DFT results

| Compound | Space group | Case | Theory | Remark | Result | observed |
|---|---|---|---|---|---|---|
| ZnY3C | Pm-3m | - | PBEsol | - | isotropic shear modulus μ (Hill approximation) 40.23 GPa; VRH Young's modulus 102.6 GPa; single-crystal elastic constant C11 127.4 GPa; single-crystal elastic constant C12 50.38 GPa; single-crystal elastic constant C44 41.43 GPa; free-carrier plasma energy averaged over all directions 2.507 eV | - |
| orthorhombic AlV5 | Cmmm | - | r2SCAN | - | max. atomic-sphere spin moment ms 1.54 μ_B | - |
| tetragonal As2CuLa2O2Ti | P-4m2 | - | r2SCAN | - | second-order elastic constant C11 171 GPa; second-order elastic constant C12 52.3 GPa; second-order elastic constant C13 55.6 GPa; second-order elastic constant C33 110 GPa; second-order elastic constant C44 36.7 GPa; second-order elastic constant C66 62.7 GPa | - |
| triclinic C6H6LaNO8S | P-1 | - | r2SCAN+rVV10 | - | shear modulus G 17.7 GPa; elastic modulus 46.2 GPa; Poisson's ratio 0.30; theoretical density 2.67 g/cm³; inverse volume compressibility 36.3 GPa; universal anisotropy index A^U 3.7 | - |
| rhombohedral ordered CdTe0.75Se0.25 | R3m | - | r2SCAN+rVV10 | - | vibrational free energy at 50 K 17 meV per atom; vibrational free energy at 100 K 9 meV per atom; vibrational free energy at 200 K -23 meV per atom; vibrational free energy at 298 K -66 meV per atom; vibrational free energy at 600 K -244 meV per atom; vibrational free energy at 1000 K -539 meV per atom | - |
| trigonal SSe7TiZr3 | P3m1 | +0.5% biaxial strain in the (0001) plane | HSE06+D3 | - | calculated minimum vertical band gap 0.928 eV; strain energy 0.577 meV per atom; average in-plane normal stress (+ tensile, − compressive) 0.707 GPa | - |
| InBr | Cmcm | - | PBE | - | a-axis length 4.622 Å; b-axis lattice constant 12.648 Å; c-axis lattice parameter 4.674 Å | a = 4.46, b = 12.39, c = 4.73 Å (diffraction, on the paper's own axes) |
| gamma-B3BiO6 | - | Ge on the B site, site 4e at 0.32 0.66 0.79 | HSE06 | - | (+/-) defect level above the top of the valence band 3.66 eV; (+/-) defect level below the bottom of the conduction band 1.27 eV | - |
| monoclinic O6Sc5 | C2/m | - | r2SCAN | - | theoretical density 4.19 g/cm³; ΔE vs. competing phases 82 meV per atom; cohesive energy Ec 6.81 eV atom⁻¹; D(EF) 0.36 per eV per atom | - |
| cubic CGaSc3 | Pm-3m | - | r2SCAN | - | shortest Sc–C distance 2.23 Å; shortest Sc–Ga distance 3.16 Å | - |
| monoclinic Cs3DyPm2Se6 | C2/m | - | r2SCAN+rVV10 | - | energy separation between the two highest valence bands 0.00 eV | - |
| tetragonal AgCu5Pt2 | I4/mmm | - | HSE12 | - | DOS within ~0.4 eV of EF 0.210 states/eV per atom | - |
| amorphous Co54Fe23Nb13Ta10 alloy (at.%) | - | - | r2SCAN | a learned potential made the glass | density (d) 9.781 g/cm³; mean coordination number (MCN) 12.575; average bond length d_avg 2.635 Å; formation energy E_f 0.066 eV atom⁻¹ | - |
| monoclinic MgMnO12P3Ti | Cc | - | r2SCAN+U | - | magnetic moment per atom 0.22 μ_B/atom | - |
| monoclinic ordered Sn2Se2.5S0.5 | C2/m | - | r2SCAN+rVV10 | - | second-order elastic constant C11 88.2 GPa; second-order elastic constant C12 25.3 GPa; second-order elastic constant C13 19.2 GPa; second-order elastic constant C22 91.8 GPa; second-order elastic constant C23 33.0 GPa; second-order elastic constant C33 39.6 GPa | - |
| orthorhombic CoMoRh2 | Cmcm | - | MACE-MPA-0 (machine-learned potential) | - | isotropic shear modulus μ (Hill approximation) 136.9 GPa; VRH Young's modulus 352.6 GPa; Hill-averaged Poisson ratio 0.287; polycrystalline longitudinal sound velocity 6.443 km s⁻¹; isotropic aggregate VS 3.518 km s⁻¹; Debye temperature (elastic) 490.2 K | - |
| orthorhombic F3Na2Rb | Immm | - | AFQMC | - | cohesive energy Ec 3.831 eV atom⁻¹ | - |
| tetragonal Hf2IrMo | P4/mmm | - | r2SCAN | - | ΔHf -0.59 eV atom⁻¹ | - |
| Y7FeI12 | R-3 | - | r2SCAN+rVV10 | - | second-order elastic constant C15 -0.5 GPa | - |
| calcium ferrite-type Al2MgO4 | - | native O interstitial | r2SCAN with HSE06 band edges | further charges may be stable | luminescence band width at 300 K for capture of a hole by the defect with charge -2 0.95 eV | - |
| rhombohedral Au3BiKNa2Sb | R3m | - | r2SCAN | - | ΔHf -0.44 eV atom⁻¹ | - |
| monoclinic Hf2S3 | Cc | - | r2SCAN | - | ρλ along the worst axis 127 ×10⁻¹⁶ Ω m² | - |
| Ca2RhH5 | I4mm | - | r2SCAN | - | convex hull distance ΔE_hull 0.0 meV per atom; cohesive energy Ec 3.34 eV atom⁻¹; theoretical density 3.35 g/cm³ | Ca2RhH5 (fluorite-type metal lattice, Fm-3m): density 3.4 g/cm³ |
| ZnSe (110)/InP (110) interface | - | - | r2SCAN+rVV10 | - | interfacial work of separation 1.36 J/m²; closest approach of atoms across the junction 2.33 Å; interface dipole energy 0.11 eV | - |